Calculated properties

Compound & Space group & Case & Functional & Result & experiment \\
\hline
monoclinic Ge$_{2}$SSe$_{3}$ & Cm, No. 8 & -1.2% isotropic strain within the (001) plane & HSE06+D3(BJ) & calculated minimum direct band gap 2.166 eV; elastic strain energy 1.706 meV/atom; half-trace of the in-plane stress tensor (compression negative) -0.869 GPa & - \\
orthorhombic bismuth telluride Bi$_{2}$Te$_{3}$ & Fdd2, No. 43 & +2% isotropic strain within the (100) plane & HSE & calculated minimum direct band gap 0.898 eV & unstrained Bi2Te3 (R-3m): smallest direct gap 0.18 eV \\
LaTaN2O & Fmmm & - & HSE & calculated minimum direct band gap 1.658 eV & LaTaN2O (alloy, Imma): band gap 2.0 eV (optical measurement) \\
triclinic W$_{4}$Se$_{5}$STe$_{2}$ & P1, No. 1 & - & DD-r2SCANH & calculated minimum direct band gap 1.696 eV & - \\
monoclinic mercury zinc cadmium selenide HgZnCdSe$_{3}$ & Cc, No. 9 & +1% [010] uniaxial strain & TPSSh & calculated minimum direct band gap 0.921 eV & - \\
tetragonal GeSe$_{2}$ & I$\bar{4}$2d, No. 122 & +1.6% isotropic strain within the (001) plane & DD-r2SCANH & calculated minimum direct band gap 3.179 eV & unstrained GeSe2 (P21/c): band gap 2.5 eV (crystalline) \\
C7H9NO6S & P-1 & - & HSE06+D3(BJ) & calculated minimum direct band gap 4.438 eV & - \\
triclinic PtSCl$_{2}$ & P$\bar{1}$, No. 2 & -2.4% isotropic strain within the (100) plane & HSE & calculated minimum direct band gap 2.950 eV & - \\
VNbO5 & P4/nmm & - & HSE06+D3 & calculated minimum direct band gap 2.990 eV & - \\
tetragonal Cs$_{2}$K$_{2}$Mg$_{4}$SbAs$_{3}$ & I4mm, No. 107 & - & r2SCANh & calculated minimum direct band gap 1.922 eV & - \\
rhombohedral Ga$_{3}$AlPAs$_{3}$ & R3m, No. 160 & -1.2% isotropic strain within the (11$\bar{2}$0) plane & HSE & calculated minimum direct band gap 1.864 eV; elastic strain energy 3.425 meV/atom; half-trace of the in-plane stress tensor (compression negative) -2.075 GPa & - \\
CaHfO3 & P63/mmc & - & DD-PBE0 & calculated minimum direct band gap 5.811 eV & - \\
monoclinic yttrium scandium oxide YSc$_{3}$O$_{8}$ & Cm, No. 8 & +1.6% biaxial (010) strain at constant perpendicular cell length & r2SCAN0 & calculated minimum direct band gap 6.515 eV & - \\
orthorhombic strontium zinc oxide Sr$_{2}$ZnO$_{3}$ & Pnma, No. 62 & +2% isotropic strain within the (100) plane & PBE0 & calculated minimum direct band gap 4.855 eV & - \\
monoclinic PbGe$_{2}$Te$_{3}$ & Cm, No. 8 & -2% isotropic strain within the (001) plane & HSE & calculated minimum direct band gap 1.241 eV & - \\
rhombohedral barium zinc selenide Ba$_{3}$ZnSe$_{4}$ & R$\bar{3}$c, No. 167 & - & PBEsol+D3(BJ) & calculated minimum direct band gap 1.683 eV & - \\
orthorhombic francium zinc iodide FrZnI$_{3}$ & Cmc2$_{1}$, No. 36 & (110) face, 14.5 Å slab & HSEsol & calculated minimum direct band gap 4.133 eV & - \\
trigonal LiTlGeF$_{6}$ & P312, No. 149 & - & GGA-PBEsol & calculated minimum direct band gap 4.844 eV & - \\
monoclinic barium strontium magnesium telluride BaSr$_{2}$MgTe$_{4}$ & P2/m, No. 10 & - & MN15 & calculated minimum direct band gap 3.288 eV & - \\
orthorhombic Cs$_{3}$TaSe$_{2}$Po$_{2}$ & Fmm2, No. 42 & - & HISS & calculated minimum direct band gap 2.570 eV & - \\
monoclinic W$_{2}$Mo$_{2}$SeTe$_{7}$ & Cm, No. 8 & +1% isotropic strain within the (100) plane & HSE & calculated minimum direct band gap 1.172 eV & - \\
kesterite Cu$_{2}$ZnSnS$_{4}$ & - & -2.4% isotropic strain within the (001) plane & HSE & calculated minimum direct band gap 1.326 eV & - \\
Ga4AlP3Sb2 & Cm & (010) surface, 6.1 Å film & HSEsol+SOC & calculated minimum direct band gap 1.065 eV & - \\
monoclinic cesium lead zinc sulfide Cs$_{2}$PbZn$_{2}$S$_{4}$ & C2/m, No. 12 & - & HSE & calculated minimum direct band gap 2.636 eV & - \\
monoclinic tin selenide SnSe$_{5}$ & C2/m, No. 12 & atomically thin sheet, number of layers: 2 & rVV10 & calculated minimum direct band gap 0.718 eV & - \\
rhombohedral Sb$_{2}$Te$_{3}$ & - & - & GW (G0W0@HSE06) & calculated minimum direct band gap 0.398 eV & - \\
rhombohedral indium aluminum gallium selenide In$_{2}$AlGaSe$_{6}$ & R3m, No. 160 & +0.75% [11$\bar{2}$0] uniaxial strain & HSE06+D3(BJ) & calculated minimum direct band gap 1.418 eV & - \\
tetragonal strontium silver selenide SrAg$_{2}$Se$_{2}$ & I4/mmm, No. 139 & - & HSE & calculated minimum direct band gap 1.335 eV & - \\
scheelite LuNbO$_{4}$ & I4$_{1}$/a, No. 88 & +0.5% isotropic strain within the (001) plane & HSE12s & calculated minimum direct band gap 5.713 eV & - \\
cubic diamond (C) & - & +2.4% isotropic strain within the (110) plane & HSE & calculated minimum direct band gap 6.320 eV & unstrained C (diamond, Fd-3m): smallest direct gap 7.3 eV \\
monoclinic lead palladium chloride Pb$_{2}$PdCl$_{6}$ & P2$_{1}$/c, No. 14 & - & rev-vdW-DF2 & calculated minimum direct band gap 1.562 eV & - \\
orthorhombic GeSiO$_{4}$ & C222$_{1}$, No. 20 & +1.5% biaxial (010) strain at constant perpendicular cell length & HSE06@PBE & calculated minimum direct band gap 6.308 eV & - \\